Simulation summary

non-crystalline Ta₂₂.₅Si₇.₁O₇₀.₄; r2SCAN+rVV10 (remark: a learned potential made the glass); average BEC of O: -2.30 e; average BEC of Si: 3.96 e; average BEC of Ta: 5.99 e
CuFe₂Zr₃ (Cmmm), (001) biaxial strain, ε = +2%; AM05; electronic density of states near the Fermi level (within about 0.2 eV): 0.705 states/eV per atom
AuAlB₄ (P6/mmm), same cell size and shape as MgAuB₄; PBEsol; electronic density of states near the Fermi level (within about 0.2 eV): 0.149 states/eV per atom
CrMnK₃O₈ (R3m), F_O defect, Wyckoff position 3a (0, 0, 0.87); r2SCAN with HSE06 band edges (remark: further charges may be stable); (0/+) level relative to the valence band maximum: 0.99 eV; donor ionization energy (0/+): 1.06 eV
AlAuHf₄C₂ (P-6m2); r²SCAN; lightness (L*): 72; a*: -1; CIE b*: 5; CIELAB chroma: 5
CaB2O4 (Cccm); r²SCAN; mean atomic volume: 9.6 Å3/atom [experiment: CaB2O4 (Pccn): volume = 10.35 Å³/atom (diffraction)]
fergusonite NbLaO₄ (C2/c), Ti_Nb defect; r2SCAN with HSE06 band edges; (+/2+) level relative to the valence band maximum: 0.90 eV; (+/2+) level's depth below the conduction band minimum: 4.47 eV
U₂Rb₂O₇ (P2₁/c); r2SCAN+SOC; bandgap (r2SCAN, SOC included): 1.59 eV
InHf₂P (R3m); r²SCAN; mean atoms-in-molecules (AIM) basin volume for Hf: 16.2 Å^3; mean atoms-in-molecules (AIM) basin volume for In: 28.7 Å^3; mean atoms-in-molecules (AIM) basin volume for P: 21.3 Å^3
NiSnSbO6 (C2/c); r2SCAN+U; electron occupation of the 3d subshell per nickel atom: 8.1; normalized first moment of the occupied Ni 3d projected density of states about the VBM: -2.45 eV; electron occupation of the 5s subshell per tin atom: 0.6; normalized first moment of the occupied Sn 5s projected density of states about the VBM: -6.47 eV; electron occupation of the 5p subshell per tin atom: 0.8; normalized first moment of the occupied Sn 5p projected density of states about the VBM: -3.94 eV
Re₂IrRhCu₂S₈ (I-42m), element: H; the filling of voids (r2SCAN); hydrogen uptake in atoms per formula unit: 1
Bi₂Te₃ (Pnma); HSE06; computed min. direct gap: 0.98 eV; computed energy gap including spin-orbit interaction: 0.33 eV; computed minimum vertical band gap in the presence of SOC: 0.34 eV [experiment: Bi2Te3 (R-3m): smallest direct gap = 0.18 eV, band gap = 0.13 eV (298 K)]